r²SCAN+U with independent particles and r²SCAN+U's gap predicts that post-perovskite ferric oxide in Cmcm has a spread of the onset of absorption between polarisations of 0.30 eV, an electronic permittivity by independent particles of 7.56, an absorption coefficient at 589 nm of 2.51 per μm and a limiting solar efficiency of a film 30 nm thick of 8.2 %. Experimentally, Fe2O3 (R-3c) has an electronic permittivity of 6.7 (single crystal, along c, infrared reflectivity).